Task: estimate the r2SCAN shifted to the HSE06 gap result for Ca₆NiN₅ (space group P6₃/mcm).
Answer: calculated absorption threshold measured from the band-gap energy 0.09 eV, direct absorption onset at α = 10 μm⁻¹ 1.72 eV, absorption coefficient at 589 nm from direct transitions 18 per μm and limiting efficiency of a 0.5-micrometre-thick solar cell based on the direct absorption spectrum 29.0 %

Q: What does r2SCAN+U give for CuFe2F8·2H2O (space group C2/c)?
A: The V/N is 10.8 Å³/atom.
Experimentally, CuFe2F8·2H2O (C2/c) has a volume of 10.84 Å³/atom (diffraction).

Task: estimate the r2SCAN+rVV10 result for C₇H₉BO₃ (space group P2₁/c).
Answer: formation enthalpy -0.48 eV atom⁻¹

Task: estimate the r2SCANh result for BaW₂O₆ (space group Cmcm).
Answer: V/N 13.9 Å³/atom

Q: What does r2SCAN+rVV10 give for K2TiTeS2 (space group Cmcm)?
A: The B/G is 1.79, the longitudinal sound velocity v_L is 3.87 km s⁻¹, the speed of sound (transverse waves) is 2.19 km s⁻¹, the Debye sound velocity v_D is 2.44 km s⁻¹, the Θ_D is 238 K and the minimum lattice thermal conductivity κ_min is 0.50 W/m-K.

Q: What does r2SCAN+rVV10 give for TiAl(101) [P4/mmm]/Nb₂AlC(0001) [P6₃/mmc]?
A: The W_sep is 4.52 J m-2, the minimum interfacial distance is 2.66 angstrom and the ΔΦ (TiAl relative to Nb₂AlC) is -0.41 eV.

Task: estimate the r2SCAN+U result for CsRb₂UCl₆ (space group P2₁/c).
Answer: μ_U 2.72 Bohr magnetons

Q: What does DFT (r2SCAN) give for La₂NiSi (space group R3m)?
A: The absorption cross section per unit volume of a small sphere in water from 400 to 700 nm is 18 μm²/μm³ and the absorption cross section per unit volume of a small sphere in water from 700 to 1350 nm is 5.7 μm²/μm³.

Q: What does DFT (r2SCAN) give for YSiO (space group R3̄m)?
A: The F_vib(50 K) is 54 meV/atom, the F_vib(100 K) is 53 meV/atom, the F_vib(200 K) is 43 meV/atom, the F_vib(298 K) is 25 meV/atom, the F_vib(600 K) is -70 meV/atom and the F_vib(1000 K) is -253 meV/atom.

Task: estimate the r2SCAN+rVV10 with HSE06 band edges result for Cl on the O site in Te₂SO₇ (space group Pmn2₁) (4b site (0.24, 0.91, 0.87)).
Answer: trap level E_t − E_v (+/0) 3.15 eV, trap depth E_c − E_t (+/0) 1.81 eV, trap level E_t − E_v (0/-) 3.17 eV and trap depth E_c − E_t (0/-) 1.78 eV

Task: estimate the r2SCAN+DMFT at 600 K with a fixed double counting result for Nb₃Mn₃AlSi₂ (space group P6̄2m) (double counting: fixed, bands: r2scan, kelvin: 600).
Answer: minimum of the magnetic-ion character at the VBM and at the CBM (DMFT, 0 if gapless or if the gap is set by a wide band) 0.00 %

Q: What does DFT (r2SCAN) give for La₃Cu₄P₄F₂ (space group I4/mmm)?
A: The formation enthalpy is -1.68 eV atom⁻¹.